formula & space group & case & theory & remark & result & experimental value \\
\hline
hexagonal Ta$_6$FeAl$_2$ & P$\bar{6}$2m, no. 189 & - & PBEsol+DMFT & - & highest long-lived on-site d-electron moment in the paramagnetic (PM) phase 0.110 Bohr magnetons; largest equal-time local magnetic moment of any d shell 1.727 Bohr magnetons; effective mass enhancement 1.045 & - \\
Cs2USe2Br2 & I4/mmm & - & r2SCAN+rVV10 & - & calculated energy gap 0.86 eV & - \\
hexagonal gold(I) cyanide & P6mm, no. 183 & - & r2SCAN+rVV10 shifted to the HSE06 gap & - & n$_∞$ 2.49; ε$_{inf}$ 6.19; index of refraction n for 589 nm light 3.09; optical anisotropy Δn in the long-wavelength limit 0.088; birefringence (λ = 589 nm) 0.602; energy at which direct absorption first reaches 1 per micrometre 2.02 eV & - \\
orthorhombic Sc$_3$Hf & Imm2, no. 44 & - & r2SCAN meta-GGA & - & hafnium electric field gradient (V$_{zz}$) -11.5 ×10²¹ V/m²; Hf quadrupolar asymmetry parameter η$_Q$ 0.72; abs(C$_Q$) for Hf 934 MHz; highest-frequency Hf NQR line 189 MHz & - \\
SrFe2OSe2 & Pmmn & - & HSE06 hybrid DFT & - & calculated minimum direct energy gap 2.58 eV & - \\
Ti5Si3 & I4/mcm & (110) surface, ending in half a plane of Si over 2 Ti & r2SCAN meta-GGA & - & E$_{vac}$ − E$_F$ 3.71 eV & Ti5Si3 (P63/mcm): work function 3.71 eV \\
isoferroplatinum (FePt$_3$) & - & under 7.5 GPa & MEAM (force field) & not the ground state & volume per atom 13.8 Å^3/atom & FePt3 (Pm-3m) at ambient pressure: volume 14.42 Å³/atom (diffraction) \\
trigonal K$_2$SnH$_6$ & P$\bar{3}$m1, no. 164 & - & WC & - & calculated energy gap 0.76 eV & - \\
tetragonal SrNiRhGe$_2$ & P4/nmm, no. 129 & - & r2SCAN meta-GGA & - & nickel electric field gradient (V$_{zz}$) -3.40 ×10²¹ V/m²; Ni quadrupolar asymmetry parameter η$_Q$ 0.00; abs(C$_Q$) for Ni 13.3 MHz; highest-frequency Ni NQR line 6.67 MHz & - \\
tetragonal Ag$_2$Zn & I4/mmm, no. 139 & - & r2SCAN meta-GGA & - & interband ε$_2$ averaged over 800–2500 nm 19 & - \\
trigonal Fr$_3$Sb$_2$Cl$_9$ & P$\bar{3}$m1, no. 164 & - & r2SCAN+rVV10 shifted to the HSE06 gap & - & index of refraction at 589 nm for light polarized perpendicular to the c-axis 2.13; refractive index at 589 nm for light polarized along c 2.11 & - \\
cubic Hg$_2$Zn$_2$OF$_6$ & Fd$\bar{3}$m, no. 227 & - & r2SCAN meta-GGA & - & Hg-projected mean phonon frequency 85 cm⁻¹; Zn-projected mean phonon frequency 201 cm⁻¹; O-projected mean phonon frequency 352 cm⁻¹; F-projected mean phonon frequency 271 cm⁻¹ & - \\